Reported measurements

In the laboratory, Sr2MnGe2S6O (P-421m, Z = 2, 293 K, diffraction) shows a unit-cell volume of 562 Å³.